| Compound | Space group | System | Functional | Remark | Result | experimental value |
|---|---|---|---|---|---|---|
| ordered Cd0.375Hg0.25Zn0.375S | P3m1, trigonal | at 1.5 GPa | HSE06 | - | calculated band-gap energy 1.64 eV | - |
| Ti2CuAl3 | R-3m | - | r²SCAN | - | ε2 at 0.5 eV excluding the intraband (Drude) term 65; ε2 at 0.75 eV excluding the intraband (Drude) term 43; ε2 at 1 eV excluding the intraband (Drude) term 31; ε2 at 1.25 eV excluding the intraband (Drude) term 28; ε2 at 1.5 eV excluding the intraband (Drude) term 25; ε2 at 2 eV excluding the intraband (Drude) term 20 | - |
| FeSi4P4 | P1, triclinic | - | r²SCAN with HSE06 band edges | - | p-type doping limit above the VBM 0.52 eV; n-type doping limit (E_CBM − EF) -0.38 eV | - |
| SrMgGa4 | P-6m2, hexagonal | - | r²SCAN | - | DOS within ~0.2 eV of EF 0.241 states/eV per atom; unscreened plasma energy averaged over polarisation directions 3.861 eV; unscreened plasma energy in the basal plane 3.961 eV; Drude plasma energy ħω_p along the c axis 3.653 eV; ρ × λ (directional average) 23.54 10⁻¹⁶ Ω m²; ab-plane ρ × λ 21.77 10⁻¹⁶ Ω m² | - |
| ordered BaRh2GaAs0.5P0.5 | Amm2, orthorhombic | - | r²SCAN | - | E_f -0.93 eV per atom | - |
| B2 ZrRu | Pm-3m | - | LAK | - | E_f -0.77 eV per atom | formation enthalpy = -137 kJ/mol, or -0.712 eV/atom (calorimetry) |
| Pu2Ti2O5S2 | I4/mmm, tetragonal | - | r²SCAN | - | ε2 at 3 eV excluding the intraband (Drude) term 1.6; ε2 at 5 eV excluding the intraband (Drude) term 6.8 | - |
| K2CaThSe4 | P2/m, monoclinic | - | r²SCAN+rVV10 | - | K rms displacement from equilibrium along a, ⟨u_a²⟩^(1/2), at 298 K 0.136 Å; √⟨u_b²⟩ of K at 298 K 0.133 Å; root-mean-square displacement of potassium along the c axis at 298 K 0.121 Å; Ca rms displacement from equilibrium along a, ⟨u_a²⟩^(1/2), at 298 K 0.095 Å; √⟨u_b²⟩ of Ca at 298 K 0.103 Å; root-mean-square displacement of calcium along the c axis at 298 K 0.113 Å | - |
| SnTe | Pnma, orthorhombic | tellurium-on-tin antisite defect, in the growth that favours it most | r²SCAN+rVV10 with HSE06 band edges | further charges may be stable | energy of formation for net charge +2 with the electron chemical potential at the VBM 1.42 eV; energy of formation for net charge +1 with the electron chemical potential at the VBM 1.27 eV; energy of formation for net charge 0 with the electron chemical potential at the VBM 1.24 eV; energy of formation for net charge -1 with the electron chemical potential at the VBM 1.67 eV; energy of formation for net charge -2 with the electron chemical potential at the VBM 2.05 eV | - |
| Fr2ReBr6 | Fm-3m | - | r²SCAN+rVV10 | - | electron density-of-states effective mass 2.7 m_0; effective density of states in the conduction band at 300 K 1.1e+20 cm⁻³; gap to the next-higher conduction band in the same spin channel 0.10 eV; hole effective mass 2.7 m_0; effective hole mass for density of states calculations 3.4 m_0; NV (300 K) 1.6e+20 cm⁻³ | - |
| Zr2IrSi2 | C2/m | 193Ir Mössbauer spectrum | r²SCAN | - | δ(Ir) relative to metallic Ir 0.22 mm/s | - |
| BaPdAl2 | Cmcm, orthorhombic | - | r²SCAN | - | free-carrier plasma energy without interband screening 3.88 eV; minimum unscreened plasma energy over polarizations 2.86 eV; position of the lowest plasmon resonance 10.90 eV; localised surface plasmon Q factor (−ε1/ε2) for 633 nm light 0.28; opaque-surface solar absorptance α_sol 44 %; luminous transmittance of a 10 nm thick film 45 % | - |
| Pb2CdO2BrCl | Cm, monoclinic | - | r²SCAN | - | r2SCAN band gap without spin-orbit coupling 2.66 eV | - |
| CrMnB2 | Amm2, orthorhombic | - | r²SCAN | - | mean atomic volume 8.4 Å3/atom | - |
| ZnC4O4·2H2O | C2/c, monoclinic | - | r²SCAN | - | elastic modulus c46 -4.7 GPa | - |
| RbLi2BiBr5Cl | P1, triclinic | - | r²SCAN | - | average bond length from Br to its 3 closest atoms 2.819 Å | - |
| BaPbSn2O6 | P4/mmm, tetragonal | - | revTPSS | - | calculated band-gap energy 1.40 eV | - |
| V3Mn2 | P4/mmm, tetragonal | - | r²SCAN | - | saturation magnetic polarisation Js 0.029 T; spin polarization at EF 8 % | - |
| Sr2RhPaO6 | Fm-3m | - | r²SCAN | - | strontium electric field gradient (Vzz) 0.00 ×10²¹ V/m²; rhodium electric field gradient (Vzz) 0.00 ×10²¹ V/m²; protactinium electric field gradient (Vzz) 0.00 ×10²¹ V/m²; oxygen electric field gradient (Vzz) 4.59 ×10²¹ V/m²; asymmetry parameter η of the O EFG tensor 0.00; magnitude of CQ(O) 2.84 MHz | - |
| V2RuRh | Amm2, orthorhombic | - | r²SCAN | - | d ln M/d ln V 7.09; modulus of hydrostatic compression 244 GPa | - |
| K3B3O4(OH)4·2H2O | Cmc2_1, orthorhombic | - | r²SCAN shifted to the HSE06 gap | - | refractive index na at 589 nm 1.54; b-axis refractive index at 589 nm 1.53; refractive index along the c axis at 589 nm 1.51 | - |
| Na3DyCl6 | P21/c | Ca on Dy's site, in the growth that favours it most | r²SCAN+rVV10 with HSE06 band edges | further charges may be stable | energy of formation for net charge 0 with the electron chemical potential at the VBM 1.38 eV; energy of formation for net charge -1 with the electron chemical potential at the VBM 3.27 eV | - |
| BaCaMgBi2 | Cmc2_1, orthorhombic | - | r²SCAN+rVV10 and r²SCAN | - | most intense Raman peak 129 1/cm; Raman peak area percent (strongest line) 21; scattering efficiency of the strongest Raman line 2500 ×10⁻⁹ per cm per sr; total Raman efficiency S_tot 12000 ×10⁻⁹ per cm per sr; mean ε∞ 10.74 | - |
| Cs4Sc6CCl13 | I4_1/amd, tetragonal | - | r²SCAN+rVV10 | - | average Bader charge of Cs 0.86 e; average Bader charge of Sc 1.62 e; average Bader charge of C -2.57 e; average Bader charge of Cl -0.82 e | - |